Simulation summary

| compound | space group | case | theory | remark | result | experiment |
|---|---|---|---|---|---|---|
| GaBAs2 | P-4m2, tetragonal | - | PBEsol | - | θD^el 445.8 K | - |
| rock-salt NaCl | Fm-3m | +0.8% uniaxial strain along [110] | PBEsol | - | volume per atom 22.0 Å^3/atom | unstrained NaCl (Fm-3m): volume = 22.19 Å³/atom (diffraction) |
| PdRb2I6 | Fm-3m, cubic | - | HSEsol | - | ΔEf -0.86 eV per atom | - |
| Ga4Se3Te3 | - | two-dimensional structure, using the Sb4Se3Te3 cell parameters | PBE | doubtful: the gap is so narrow that the bands may be crossed or inverted | calculated minimum vertical band gap 0.097 eV | - |
| In2MgSiP4 | Pc, monoclinic | - | r2SCAN | - | crystal density 3.62 g cm⁻³; formation energy with respect to competing phases 10 meV/atom; cohesive energy 3.53 eV per atom | - |
| IrTiSi2 | P4/mmm, tetragonal | - | WC | - | density of states within about 0.2 eV of the Fermi energy 0.537 states/eV per atom; mean Fermi velocity ⟨vF⟩ 4.175 10⁵ m/s | - |
| RbZr4S8 | I4/m | - | r²SCAN+rVV10 | - | volume per atom 24.1 Å^3/atom | - |
| U2SrO6 | P3112, trigonal | - | r2SCAN | - | crystal density 9.03 g cm⁻³; formation energy with respect to competing phases 41 meV/atom; cohesive energy 6.83 eV per atom | - |
| epsilon-TiH2 | I4/mmm | - | r2SCAN | without LO-TO splitting | highest phonon wavenumber at q = 0 (without LO–TO splitting) 1412 cm^-1 | - |
| InCe | P4/mmm, tetragonal | - | LDA | - | ΔEf -0.36 eV per atom | - |
| Ca3PCl3 perovskite | - | (001) in-plane biaxial strain of +3% | PBEsol | - | crystal density 2.281 g cm⁻³; average nearest-neighbor distance ⟨dNN⟩ 2.807 Å; shortest P–neighbor distance in the first coordination shell 2.792 Å; longest P–X distance (X = first-shell neighbor) 2.897 Å; εzz (z normal to the (001) plane) -0.757 % | - |
| hexagonal GaN | - | (0001) in-plane biaxial strain of +0.75% | HSE06@PBE | - | calculated minimum vertical band gap 3.120 eV | unstrained GaN (hexagonal, P63mc): band gap = 3.4 eV |
| AgCr2C | P-6m2, hexagonal | - | r2SCAN | - | crystal density 7.37 g cm⁻³; formation energy with respect to competing phases 210 meV/atom; cohesive energy 4.16 eV per atom; DOS at the Fermi level 0.51 per eV per atom | - |
| NaMn23O48 | Cmmm | - | r²SCAN+U | the magnetic order is undecided | maximum local moment m_max 2.54 Bohr magnetons; Js 0.01 T; absolute value of the spin polarization at EF 48 %; energy gain of the FM state over the most stable alternative spin configuration -25 meV per magnetic atom | - |
| CaMg2Sb2 | P-3m1 | -1% biaxial strain in the (0001) plane | WC | - | hole eff. mass (directional harmonic avg.) 0.221 m₀ | - |
| SbBO3 | R3c, rhombohedral | - | r²SCAN+D4 | - | exfoliation energy (E_exf) 26.9 meV/Å^2 | - |
| ScTl5O4 | C2/c, monoclinic | - | r²SCAN+rVV10 | - | ΔEf -1.43 eV per atom | - |
| L12 Tl3La | Pm-3m, cubic | (111) surface, film thickness 11.1 Å | PW91 | - | density of states within about 0.2 eV of the Fermi energy 0.691 states/eV per atom | - |
| HfSiC2 | R3m, rhombohedral | - | PBE | doubtful: it includes the strain energy of another functional's geometry | ΔEf -0.02 eV per atom | - |
| SnZr4B2Te | P-6m2, hexagonal | - | r2SCAN | - | magnetic moment 0.00 Bohr magnetons per atom | - |
| beta-PbF2 | - | - | r²SCAN+rVV10 | without LO-TO splitting | highest phonon wavenumber at q = 0 (without LO–TO splitting) 257 cm^-1 | highest zone-centre phonon = 257 cm⁻¹ (300 K, Raman scattering) |
| Fe4Sr3O8Cl2 | C2/m, monoclinic | - | r2SCAN | - | maximum local moment m_max 3.44 Bohr magnetons; Js 0.00 T; energy gain of the FM state over the most stable alternative spin configuration -440 meV per magnetic atom | - |
| AlCuTa2 | P4/mmm, tetragonal | - | EAM (force field) | doubtful: it relaxed to a cell whose proportions differ from the given one's by over 8% | volume per atom 15.6 Å^3/atom | - |
| A15 Mo3Ge | Pm-3n | - | PET-OMAD-S (machine-learned potential) | - | volume per atom 14.8 Å^3/atom | - |